trigonal Zn6RhLa2 [#164]
functional: r2SCAN
formation enthalpy: -0.39 eV per atom

alpha-CrSr2O4 [#139]
functional: PBEsol
volume per atom: 12.6 Å^3/atom
experimental value: CrSr2O4 (Pna21): volume = 14.80 Å³/atom (diffraction)

monoclinic Sn3Si2Ge4C3 [#8]
functional: HSE06
formation enthalpy: 0.43 eV per atom

orthorhombic InSc2CuS4 [#63]
functional: r2SCAN
B/G ratio: 1.77
longitudinal wave velocity: 5.17 km/s
shear wave velocity: 2.94 km/s
average elastic wave velocity vm: 3.26 km/s
T_Debye: 357 K
minimum phonon thermal conductivity: 0.83 W/(m·K)

cubic CuPdZrMg [#216]
functional: r2SCAN
closest Mg–Cu contact distance: 2.79 Å
closest Mg–Pd contact distance: 2.79 Å
closest Zr–Pd contact distance: 2.79 Å

CuGa2AsS2 [I-4m2]
functional: r2SCAN
conduction-band density-of-states effective mass: 0.12 m0
effective density of states at the conduction band edge at 300 K: 1e+18 cm^-3
energy distance from the lowest conduction band to the next: 1.75 eV
hole effective mass mp*: 0.67 m0
hole density-of-states effective mass: 1.5 m0
VB effective density of states at 300 K: 4.4e+19 cm^-3

cubic Li2NaSb [#225]
functional: r2SCAN
wavenumber of the most intense infrared band: 138 cm⁻¹
band strength A of the most intense IR absorption: 569 km/mol
total IR intensity: 1000 km/mol
highest polar LO phonon frequency: 310 cm⁻¹

L12 Cu3Au [Pm-3m], dilute Ca solute
functional: r2SCAN
remark: it replaces Cu
ΔH_sol at saturation: 2.30 eV
volume change: 14.1 Å³ per solute atom

hexagonal GaMo2B [#194]
functional: r2SCAN
color coordinate L*: 72
a* value: 0.00
CIELAB yellow-blue coordinate b*: -1
colour coordinate C* (CIELAB): 1

monoclinic WSi2O6 [#15]
functional: r²SCAN+U
remark: elastically unstable
elastic stiffness C46: 28.8 GPa

FeRhPt14 [Amm2]
functional: r2SCAN
Fe magnetic moment: 3.56 μB
Rh magnetic moment: 1.07 μB

tetragonal In4AgSr5 [#123]
functional: r2SCAN
mean atoms-in-molecules (AIM) charge on Sr: 1.28 e
mean atoms-in-molecules (AIM) charge on Ag: -1.29 e
mean atoms-in-molecules (AIM) charge on In: -1.28 e